Simulation summary

Tl4AuTe2I (space group I4/mcm, tetragonal), no spin; r²SCAN+rVV10; V/N: 32.2 A^3/atom
rock-salt sodium hydride; DFT-PBE; V/N: 14.1 A^3/atom [measured: volume = 14.53 Å³/atom (diffraction)]
NaRh4As3 (space group P4/mmm), no spin; DFT (r2SCAN); V/N: 16.7 A^3/atom
IrAsTe2Cl (space group P21, monoclinic); r²SCAN+D4; V/N: 24.3 A^3/atom
tetragonal lithium metaborate; DFT-PBEsol; V/N: 7.2 A^3/atom [measured: LiBO2 (P21/c): volume = 9.26 Å³/atom (diffraction)]
CsTi2AsTe2 (space group P4/mmm, tetragonal); DFT (r2SCAN); V/N: 31.4 A^3/atom
fluorite cerium(IV) oxide, +1.5% biaxial strain in the (001) plane; MS2; V/N: 13.5 A^3/atom [measured: unstrained CeO2 (Fm-3m): volume = 13.18 Å³/atom (298 K, diffraction)]
Co2ZrTl (space group Fm-3m, cubic); DFT (r2SCAN); V/N: 16.0 A^3/atom
Na3NiO3 (space group P-3m1, trigonal); DFT (r2SCAN); V/N: 13.2 A^3/atom
Ti3Re3BeSi2 (space group P-62m); DFT-PBE; V/N: 13.9 A^3/atom
zinc-blende CdTe (space group F-43m), -3% uniaxial strain along [001]; DFT-PBEsol; V/N: 34.2 A^3/atom [measured: unstrained CdTe (F-43m): volume = 34.01 Å³/atom (diffraction)]
D022 NbNi3; DFT (LDA); V/N: 11.5 A^3/atom [measured: volume = 12.14 Å³/atom (diffraction)]